Calculated properties

With GGA-PBEsol, we obtain for Au2Pd3Pt (P4/mmm, tetragonal) (remark: without LO-TO splitting) a top optical phonon of 202 cm-1. Calculations on Sr2TaNbO7 (Cm) (-3% biaxial strain in the (001) plane) with r²SCAN (remark: without LO-TO splitting) yield a top optical phonon of 892 cm-1. Calculations on PbSnAu2Ag2O4 (C2, monoclinic) with r²SCAN (remark: without LO-TO splitting) yield a top optical phonon of 553 cm-1. With r²SCAN, we obtain for Co5Mn (P-62m, hexagonal) (remark: doubtful; without LO-TO splitting) a top optical phonon of 286 cm-1. Calculations on SnLa2SrO6 (R-3, rhombohedral) with SG4 (remark: without LO-TO splitting) yield a top optical phonon of 602 cm-1. Calculations on InAuGeS3 (Cmcm, orthorhombic) with r²SCAN (remark: has imaginary modes; without LO-TO splitting) yield a top optical phonon of 345 cm-1. With GGA-PBEsol, we obtain for CaAg2Te2 (P-3m1) (remark: without LO-TO splitting) a top optical phonon of 175 cm-1. Calculations on GaIrRuTi (F-43m, cubic) with r²SCAN (remark: without LO-TO splitting) yield a top optical phonon of 254 cm-1. With GGA-PBEsol, we obtain for β-CuCNS (P6_3mc, hexagonal) (biaxially strained by +1% in the (10-10) plane, cell otherwise fixed) (remark: without LO-TO splitting) a top optical phonon of 2152 cm-1. As measured, unstrained CuCNS (3-layer polytype, R3m) has a highest zone-centre phonon of 2173 cm⁻¹ (powder, Raman). Calculations on Cu2B2Se3S (C2) with r²SCAN (remark: without LO-TO splitting) yield a top optical phonon of 614 cm-1. With r²SCAN, we obtain for famatinite-type Cu3AsSe4 (shear strain of +1.5% between the [110] and [001] directions) (remark: without LO-TO splitting) a top optical phonon of 228 cm-1. Calculations on TiCu2Ag2S4 (I-42m, tetragonal) with r²SCAN (remark: without LO-TO splitting) yield a top optical phonon of 426 cm-1. With GGA-PBEsol, we obtain for CdAg2SiS2Se2 (Fmm2, orthorhombic) (remark: without LO-TO splitting) a top optical phonon of 460 cm-1. Calculations on SnCaBa2Se4 (P2/m, monoclinic) with r2SCAN+rVV10 (remark: without LO-TO splitting) yield a top optical phonon of 191 cm-1. Calculations on ZrHf2SSe5 (P3m1, trigonal) (in the unit cell of Hf2TiSSe5) with rVV10 (remark: without LO-TO splitting) yield a top optical phonon of 299 cm-1. Calculations on Nb3FeBi6O18 (P1, triclinic) with r2SCAN+U (remark: without LO-TO splitting) yield a top optical phonon of 875 cm-1. With rVV10, we obtain for GeAsSe (Pnna, orthorhombic) (uniaxial strain ∥ [010]: +2.25%) (remark: without LO-TO splitting) a top optical phonon of 292 cm-1. Calculations on Mo3WS6Te2 (P3m1, trigonal) ((0001) in-plane biaxial strain of -1.2%) with rVV10 (remark: without LO-TO splitting) yield a top optical phonon of 437 cm-1. Calculations on Mo3Co5 (P4/mmm, tetragonal) with SevenNet-l3i5 (machine-learned potential) (remark: not the ground state; doubtful: it relaxed to a cell whose proportions differ from the given one's by over 8%; without LO-TO splitting) yield a top optical phonon of 307 cm-1. With r²SCAN, we obtain for V5Rb3O14 (P31m, trigonal) (remark: without LO-TO splitting) a top optical phonon of 1016 cm-1. With r2SCAN+U, we obtain for NiZnAg2F6 (P-1, triclinic) (remark: without LO-TO splitting) a top optical phonon of 518 cm-1. With r²SCAN, we obtain for AgInS2O8 (R-3, rhombohedral) (remark: has imaginary modes; without LO-TO splitting) a top optical phonon of 1263 cm-1. With EAM (force field), we obtain for Cu4Ag2Ni (R3m, rhombohedral) (remark: without LO-TO splitting) a top optical phonon of 261 cm-1. Calculations on TiLiKF6 (P312, trigonal) with r²SCAN (remark: without LO-TO splitting) yield a top optical phonon of 608 cm-1. With SevenNet-l3i5 (machine-learned potential), we obtain for Sc3MgSe (Cmcm, orthorhombic) (remark: doubtful: it relaxed to a cell whose proportions differ from the given one's by over 8%; without LO-TO splitting) a top optical phonon of 275 cm-1. Calculations on ZnPbMgSe3 (P3m1, trigonal) (in the unit cell of MgHgZnSe3) with r²SCAN (remark: without LO-TO splitting) yield a top optical phonon of 324 cm-1. With r²SCAN, we obtain for BaCa2Ti2H14 (I4/mmm) (remark: without LO-TO splitting) a top optical phonon of 1508 cm-1. With HSE06+D3, we obtain for β-SrBr2 (Fm-3m) (remark: without LO-TO splitting) a top optical phonon of 114 cm-1. Calculations on YB6 (Pm-3m) with PET-OMat-S (machine-learned potential) (remark: without LO-TO splitting) yield a top optical phonon of 1337 cm-1. With r²SCAN, we obtain for Zn4CdS5 (P3m1, trigonal) (remark: without LO-TO splitting) a top optical phonon of 348 cm-1. With r²SCAN, we obtain for Al2Pd3 (I4/mmm, tetragonal) (remark: without LO-TO splitting) a top optical phonon of 307 cm-1. With SevenNet-l3i5 (machine-learned potential), we obtain for In7PN4Sb2 (R3m) (remark: without LO-TO splitting) a top optical phonon of 481 cm-1.